DFT results

tetragonal Pd$_{3}$RhCa$_{4}$ (P4/mmm, tetragonal) / r²SCAN / enthalpy of formation -0.57 eV/atom
Cd2SnSiAs4 (I-4) / r2SCAN+D3(BJ) (remark: doubtful: it includes the strain energy of another functional's geometry) / enthalpy of formation -0.18 eV/atom
spinel cadmium aluminate / LDA / enthalpy of formation -2.78 eV/atom; vs experiment: formation enthalpy -1917 kJ/mol, or -2.838 eV/atom (298 K, Kubaschewski's thermochemical tables)
(Ga$_{x}$Y$_{1-x}$)$_{2}$O$_{3}$ (x = 0.9375) (C2/m, monoclinic), random-alloy phase / r²SCAN / enthalpy of formation -2.16 eV/atom
antifluorite Li2S (Fm-3m) / r2SCAN+D3 / enthalpy of formation -1.55 eV/atom; vs experiment: formation enthalpy -441 kJ/mol (298 K)
triclinic ordered Mg$_{0.5}$Cd$_{0.5}$Se (P1, triclinic) / PET-MAD-S 1.6 (machine-learned potential) / enthalpy of formation -1.06 eV/atom
orthorhombic Al$_{3}$CdRu$_{2}$ (Cmmm, orthorhombic) / r²SCAN / enthalpy of formation -0.44 eV/atom
tetragonal SrNa$_{2}$F$_{4}$ (I4$_{1}$/amd, tetragonal) / r²SCAN / enthalpy of formation -3.45 eV/atom
trigonal Cd$_{2}$RbCsSbP (P$\bar{3}$m1, trigonal) / SOGGA / enthalpy of formation -0.26 eV/atom
orthorhombic Au$_{3}$Sr$_{2}$P (Pmm2, orthorhombic) / r²SCAN / enthalpy of formation -0.87 eV/atom
tetragonal PdPtTi$_{2}$ (P4/mmm, tetragonal) / optB86b-vdW / enthalpy of formation -0.74 eV/atom
La(OH)2F (P21/m) / r²SCAN / enthalpy of formation -2.63 eV/atom
tetragonal CuPt$_{6}$Sc (P4/mmm, tetragonal) / r²SCAN / enthalpy of formation -0.62 eV/atom
rhombohedral Rh$_{3}$Y$_{2}$Ge (R$\bar{3}$m, rhombohedral) / r²SCAN / enthalpy of formation -0.94 eV/atom
In3PAsBi (Imm2) / PBEsol / enthalpy of formation -0.06 eV/atom
tetragonal Ga$_{2}$AuTa (P4/mmm, tetragonal) / r²SCAN / enthalpy of formation -0.16 eV/atom
In8Al2P8BiSb (Pm) / LDA (remark: doubtful: it includes the strain energy of another functional's geometry) / enthalpy of formation -0.18 eV/atom
orthorhombic Nb$_{5}$Ta (Cmmm, orthorhombic) / r²SCAN / enthalpy of formation 0.00 eV/atom
Fr2Mg2S3 (C2/m) / r2SCAN+rVV10 / enthalpy of formation -1.54 eV/atom
cubic InNiAu (F$\bar{4}$3m, cubic) / LDA / enthalpy of formation 0.12 eV/atom
rhombohedral ScY$_{3}$Rb$_{4}$Te$_{8}$ (R$\bar{3}$m, rhombohedral) / r2SCAN+rVV10 / enthalpy of formation -1.61 eV/atom
monoclinic AmCaBaSbO$_{6}$ (C2/c, monoclinic) / r²SCAN / enthalpy of formation -2.69 eV/atom
LaLuIr4B4N2 (Cmmm) / r2SCAN+rVV10 (remark: doubtful: it includes the strain energy of another functional's geometry) / enthalpy of formation -1.03 eV/atom
Ni(BrO4)2·6H2O (P-3) / r2SCAN+rVV10 / enthalpy of formation -0.65 eV/atom